With GGA-PBEsol, we obtain for Y2VPO8 (I-4m2, tetragonal) a mean atomic volume of 12.5 Å³/atom. Calculations on WFe2Ni (P4/mmm, tetragonal) (under 7.5 GPa) with optB88-vdW yield a mean atomic volume of 11.5 Å³/atom. Calculations on Tl3Cu2HgF9 (P-3m1, trigonal) with r²SCAN yield a mean atomic volume of 15.0 Å³/atom. With GGA-PBEsol, we obtain for Co3In2 (P-3m1, trigonal) a mean atomic volume of 15.2 Å³/atom. With HSE06, we obtain for CsBa2Be2(BC4O12)(CO3)2 (I-42d, tetragonal) a mean atomic volume of 13.3 Å³/atom. With r2SCAN-L, we obtain for Ga4AlN4As (I-4m2, tetragonal) a mean atomic volume of 13.1 Å³/atom. Calculations on Nd3CuSi3 (Imm2) with GGA-PBEsol yield a mean atomic volume of 21.8 Å³/atom. Calculations on ZrMn12 (C2, monoclinic) with r²SCAN yield a mean atomic volume of 15.0 Å³/atom. With r2SCAN+rVV10, we obtain for WSTe (R3m, rhombohedral) ((0001) plane strained biaxially by +2%) a mean atomic volume of 22.4 Å³/atom. With r²SCAN, we obtain for Ni3CuAl4 (P4/mmm, tetragonal) a mean atomic volume of 12.0 Å³/atom. Calculations on B20 cobalt monosilicide with vdW-DF-cx yield a mean atomic volume of 10.7 Å³/atom. With r²SCAN, we obtain for chalcopyrite zinc silicon diphosphide (I-42d, tetragonal) ([110] axis strained uniaxially by -2%) a mean atomic volume of 18.7 Å³/atom. With GGA-PBEsol, we obtain for ErZn2 (Imma, orthorhombic) a mean atomic volume of 18.6 Å³/atom. With PET-OMAD-S (machine-learned potential), we obtain for Ta5W (Cmmm, orthorhombic) a mean atomic volume of 17.3 Å³/atom. Calculations on SrMgSi (Pnma) with GGA-PBEsol yield a mean atomic volume of 24.6 Å³/atom. Calculations on BaAc2TiN4 (Cmcm, orthorhombic) with r²SCAN yield a mean atomic volume of 19.8 Å³/atom. Calculations on Na2Yb2Th5 (P-3m1, trigonal) with r2SCAN+rVV10 yield a mean atomic volume of 32.8 Å³/atom. Calculations on Nb2V4N3 (C2, monoclinic) with GGA-PBEsol yield a mean atomic volume of 11.2 Å³/atom. With r²SCAN, we obtain for Li2MgY3S6 (C2/m, monoclinic) a mean atomic volume of 19.9 Å³/atom. Calculations on Na3BiCr2S6 (C2/m, monoclinic) with r²SCAN yield a mean atomic volume of 19.9 Å³/atom. Calculations on CsYCdF6 (Imma, orthorhombic) with r²SCAN yield a mean atomic volume of 21.2 Å³/atom. With r²SCAN, we obtain for MgZrRhIr (F-43m, cubic) a mean atomic volume of 16.2 Å³/atom. With r2SCAN+rVV10, we obtain for Sr6SbS4 (Cmcm, orthorhombic) a mean atomic volume of 30.4 Å³/atom. Measurements on PdAs2 (Pa-3) find a volume of 17.87 Å³/atom (diffraction). With r2SCAN+rVV10, we obtain for pyrite-type palladium diarsenide a mean atomic volume of 18.1 Å³/atom. With r2SCAN+rVV10, we obtain for Fr2NaNpCl6 (Fm-3m, cubic) a mean atomic volume of 32.1 Å³/atom. Calculations on Ag3BiTe4 (I-42m, tetragonal) with GGA-PBEsol yield a mean atomic volume of 32.7 Å³/atom. Calculations on Hf3Zr6O (Cmc21) with r²SCAN yield a mean atomic volume of 21.1 Å³/atom. With PET-OMat-S (machine-learned potential), we obtain for NaAlSnTeSe3 (P1) a mean atomic volume of 32.9 Å³/atom. Calculations on Sr3ZnIn2 (P4/mmm, tetragonal) with HSE06 yield a mean atomic volume of 32.9 Å³/atom. With r2SCANh, we obtain for LiSrAl3N4 (P-1) a mean atomic volume of 11.4 Å³/atom. Calculations on Ba2PbPaS6 (P2_1/c, monoclinic) with r2SCAN+rVV10 yield a mean atomic volume of 28.0 Å³/atom. Calculations on vacancy-ordered double perovskite Cs2PtBr6 (Fm-3m) with r2SCAN+rVV10 yield a mean atomic volume of 33.0 Å³/atom.